Crystal, Space group, Functional, Result, measured
CsCl-type RhIn, -, DFT (PBEsol), atomic volume 16.2 Å^3/atom, volume 16.32 Å³/atom (diffraction)
ErPt5, P6/mmm, HSE06 hybrid DFT, calculated energy gap 0.00 eV, -
Sr2Pt7AlAs3, No. 119, r2SCAN meta-GGA, "number of 5d electrons per platinum atom in filled states 9.0; platinum 5d band centre (filled states only, Fermi level at zero) -3.53 eV; number of 3p electrons per aluminum atom in filled states 2.1; aluminum 3p band centre (filled states only, Fermi level at zero) -4.89 eV; number of 4s electrons per arsenic atom in filled states 1.6; arsenic 4s band centre (filled states only, Fermi level at zero) -12.01 eV", -
Cu2InGaSe4, I-4, r2SCAN meta-GGA, Ga quadrupolar coupling constant C_Q (absolute value) 1.52 MHz; frequency of the uppermost Ga NQR line 0.762 MHz; V_zz at the Se nucleus -16.1 ×10²¹ V/m²; electric field gradient asymmetry η at the selenium nucleus 0.70, -
HfVW2, No. 65, HSE06 hybrid DFT, frequency of the lowest Γ-point optical mode (negative values denote imaginary frequencies) 80.06 1/cm, -
Rb2Al2Si3S10, Fdd2, r2SCAN+rVV10, number of 4p electrons per rubidium atom in filled states 6.0; band center ε_4p − E_VBM of occupied Rb states -9.79 eV; number of 3p electrons per aluminum atom in filled states 1.6; number of 3p electrons per silicon atom in filled states 2.2; number of 3p electrons per sulfur atom in filled states 4.7; band center ε_3p − E_VBM of occupied S states -2.11 eV, -
MgNi3B2, No. 181, r2SCAN meta-GGA, "single-axis rms displacement u_rms (Mg, 298 K) 0.083 angstrom; single-axis rms displacement u_rms (Ni, 298 K) 0.063 angstrom; single-axis rms displacement u_rms (B, 298 K) 0.073 angstrom", -
CaCrO4 (calcium chromate), No. 141, r2SCAN meta-GGA, Ca c-axis RMS displacement at 298 K 0.080 angstrom; rms vibrational amplitude of calcium in a direction perpendicular to c at 298 K 0.096 angstrom; Cr c-axis RMS displacement at 298 K 0.070 angstrom; rms vibrational amplitude of chromium in a direction perpendicular to c at 298 K 0.089 angstrom; O c-axis RMS displacement at 298 K 0.100 angstrom; rms vibrational amplitude of oxygen in a direction perpendicular to c at 298 K 0.124 angstrom, -